Computed values

Task: estimate the RPBE result for rock-salt lanthanum mononitride in #225.
Answer: calculated E_g (direct) 0.12 eV

Q: What does r2SCAN give for SrPtTeO6 in #149?
A: The calculated E_g (direct) is 2.82 eV and the calculated fundamental gap including spin–orbit effects is 2.62 eV.

Task: estimate the HSE06 result for C6H10N4O4 in #2.
Answer: calculated E_g (direct) 5.09 eV and calculated fundamental gap including spin–orbit effects 5.04 eV

Q: What does r²SCAN+U give for Tl2MoF6 in #164?
A: The calculated E_g (direct) is 1.91 eV and the calculated fundamental gap including spin–orbit effects is 1.80 eV.

Task: estimate the GW (G₀W₀@r²SCAN) result for CaTiGe2O7 in C2.
Answer: calculated E_g (direct) 5.73 eV, Z factor at the valence band edge 0.76, Z factor at the conduction band edge 0.74, calculated fundamental gap including spin–orbit effects 5.68 eV and calculated lowest direct energy gap with spin–orbit effects 5.73 eV

Task: estimate the HSEsol result for Na2SiO3 (disodium metasilicate) in #36.
Answer: calculated E_g (direct) 6.04 eV, mass per unit volume 2.69 g/cm3 and decomposition energy ΔE_d (compound minus competing phases) -47 meV per atom
Experimentally, it has a density of 2.61 g/cm³ (298 K).

Q: What does HSE06 give for pyrochlore Pt2In2O7?
A: The calculated E_g (direct) is 3.83 eV.

Task: estimate the r²SCAN+rVV10 result for LiTl2SbSe4 in #82.
Answer: calculated E_g (direct) 1.51 eV and calculated fundamental gap including spin–orbit effects 1.34 eV

Task: estimate the GW (G₀W₀@r²SCAN) result for GaAlSb2 in I-42d.
Answer: calculated E_g (direct) 1.66 eV, Z factor at the valence band edge 0.78, Z factor at the conduction band edge 0.78, calculated fundamental gap including spin–orbit effects 1.35 eV and calculated lowest direct energy gap with spin–orbit effects 1.46 eV

Q: What does HSE06 give for shirokshinite (KNaMg2Si4O10F2)?
A: The calculated E_g (direct) is 7.27 eV.

Task: estimate the HSE06 result for KSrMoCl6 in P-31c.
Answer: calculated E_g (direct) 4.11 eV

Task: estimate the HSE06 result for KSbP2Se6 in P21.
Answer: calculated E_g (direct) 2.62 eV, calculated fundamental gap including spin–orbit effects 2.48 eV and calculated lowest direct energy gap with spin–orbit effects 2.58 eV

Task: estimate the HSE06 result for kesterite-type Cu2ZnSiTe4.
Answer: calculated E_g (direct) 1.48 eV
In the lab, Cu2ZnSiTe4 (tetragonal, I-42m) shows a band gap of 1.47 eV.

Task: estimate the r²SCAN+rVV10 result for CsPbScCl6 in #149.
Answer: calculated E_g (direct) 4.03 eV and calculated fundamental gap including spin–orbit effects 3.80 eV

Q: What does HSE06 give for MgBe2Se3 in Cmc21?
A: The calculated E_g (direct) is 4.43 eV.

Task: estimate the HSE06 result for MgSiO3 (magnesium metasilicate) in #33.
Answer: calculated E_g (direct) 6.76 eV and calculated fundamental gap including spin–orbit effects 6.76 eV
Experiment gives MgSiO3 (enstatite, Pbca) a band gap of 8.8 eV (300 K, normal-incidence specular reflectance).

Q: What does B3LYP give for ZnS (zinc monosulfide) in #160?
A: The calculated E_g (direct) is 3.39 eV, the mass per unit volume is 3.89 g/cm3 and the decomposition energy ΔE_d (compound minus competing phases) is -682 meV per atom.
Measurements on ZnS (cubic, F-43m) find a band gap of 3.68 eV (298 K). Measurements on ZnS (phase not stated) find a density of 4.1 g/cm³ (Ag-activated, small amount).

Q: What does HSE06 give for Tl2CuAuCl6 in #139?
A: The calculated E_g (direct) is 0.60 eV, the calculated fundamental gap including spin–orbit effects is 0.53 eV and the calculated lowest direct energy gap with spin–orbit effects is 0.65 eV.

Task: estimate the r2SCAN result for BaTiV2O8 in P-3m1.
Answer: calculated E_g (direct) 2.67 eV

Task: estimate the r2SCAN result for LaCuSnS3 in #63.
Answer: calculated E_g (direct) 1.71 eV and calculated fundamental gap including spin–orbit effects 1.46 eV

Task: estimate the HSE06 result for YZnPO in #129.
Answer: calculated E_g (direct) 2.04 eV, mass per unit volume 5.09 g/cm3 and decomposition energy ΔE_d (compound minus competing phases) 34 meV per atom

Task: estimate the HISS result for SrCu2O2 in #141 (on the r2SCAN structure).
Answer: calculated E_g (direct) 3.76 eV
In experiments on it, the optical gap is 3.3 eV (tetragonal, direct, approximate).

Task: estimate the HSE06 result for RbSrTaO4 in #11.
Answer: calculated E_g (direct) 5.55 eV, calculated fundamental gap including spin–orbit effects 5.53 eV and calculated lowest direct energy gap with spin–orbit effects 5.54 eV

Task: estimate the HSE06 result for C12H14Cl2I4N2Pb in #14.
Answer: calculated E_g (direct) 2.85 eV, calculated fundamental gap including spin–orbit effects 2.10 eV and calculated lowest direct energy gap with spin–orbit effects 2.10 eV

Q: What does r²SCAN0 give for β-diboron trioxide?
A: The calculated E_g (direct) is 12.24 eV, the mass per unit volume is 3.16 g/cm3 and the decomposition energy ΔE_d (compound minus competing phases) is -1966 meV per atom.
Experiment gives it a density of 3.11 g/cm³ (B2O3-II).

Q: What does HSE06 give for C12H13NO3S in #4?
A: The calculated E_g (direct) is 4.88 eV and the calculated fundamental gap including spin–orbit effects is 4.88 eV.

Task: estimate the HSE06 result for LiAgSb2Se4 in P21/m.
Answer: calculated E_g (direct) 1.70 eV

Task: estimate the HSE06 result for YPaS4 in #12.
Answer: calculated E_g (direct) 2.52 eV, calculated fundamental gap including spin–orbit effects 2.31 eV and calculated lowest direct energy gap with spin–orbit effects 2.45 eV

Task: estimate the HSE06 result for MgAlVO4 in #74.
Answer: calculated E_g (direct) 2.90 eV

Q: What does GW (G₀W₀@HSE06) give for VWO4 in #109?
A: The calculated E_g (direct) is 1.33 eV, the energy separation between the spin-up and spin-down valence band maxima is 2.52 eV, the abs(E_CBM↑ − E_CBM↓) is 0.51 eV, the Z factor at the valence band edge is 0.78 and the Z factor at the conduction band edge is 0.78.

Q: What does HSE06 give for SrAgBiSe3 in #11?
A: The calculated E_g (direct) is 1.66 eV, the calculated fundamental gap including spin–orbit effects is 0.95 eV and the calculated lowest direct energy gap with spin–orbit effects is 1.03 eV.

Task: estimate the HSE06 result for Sb2SeS2 in #62.
Answer: calculated E_g (direct) 0.84 eV, calculated fundamental gap including spin–orbit effects 0.72 eV and calculated lowest direct energy gap with spin–orbit effects 0.79 eV
In experiments on Sb2SeS2 (alloy, Pnma), the band gap is 1.42 eV (film, optical transmission).